Computed values

We ran HSE06 on ordered NaCd₀.₅Zn₁.₅Al₀.₅Ga₀.₅S₄ (space group P1, No. 1) and found that its calculated Eg (direct) is 3.411 eV. We ran rVV10 on YbBr₂ (space group P3̄m1, No. 164) (remark: doubtful: two programs disagree under rVV10) and found that its calculated Eg (direct) is 0.413 eV. When ordered In₀.₂Al₀.₈As₀.₂Sb₀.₈ (space group I4̄, No. 82) (under 1 GPa) is calculated with WC, the calculated Eg (direct) is 1.161 eV. When Sn₂O₃ (space group P2₁/c, No. 14) (under biaxial strain of -2.25% in the (001) plane) is calculated with HSE06, the calculated Eg (direct) is 2.320 eV. We ran PBE0 on ordered SrTe₀.₇₅S₀.₂₅ (space group Pm3̄m, No. 221) ([001] axis strained by +2%, remaining dimensions unchanged) and found that its calculated Eg (direct) is 3.505 eV. We ran LDA on ordered CuI₂Br₀.₅Cl₀.₅ (space group Pm, No. 6) and found that its calculated Eg (direct) is 0.713 eV. We ran HSE06 on BiLaO₂Se (space group P2₁/m, No. 11) (uniaxial strain ε = +1.5% along [001]) and found that its calculated Eg (direct) is 3.375 eV. When Ga₂Bi₂SrO₇ (space group R32, No. 155) (in the SrBi₂Al₂O₇ lattice) is calculated with DD-r²SCANH, the calculated Eg (direct) is 5.676 eV. When the ZnCsAs(112̄0) surface (space group P6̄m2, No. 187) (10.6 Å thick) is calculated with HISS+SOC, the calculated Eg (direct) is 1.918 eV. When MgZnO2 (alloy, P63mc) is measured, the band gap is 4.5 eV (film). When MgZnO2 (space group P3m1) is calculated with PBEsol, the calculated Eg (direct) is 1.697 eV. When ordered Cs₁.₅K₀.₅S (space group P4̄m2, No. 115) is calculated with PBEsol0, the calculated Eg (direct) is 3.522 eV. When SnMgO₂ (space group Imma, No. 74) (in the CdSnO₂ lattice) is calculated with GW (G0W0 from HSE06), the calculated Eg (direct) is 3.234 eV.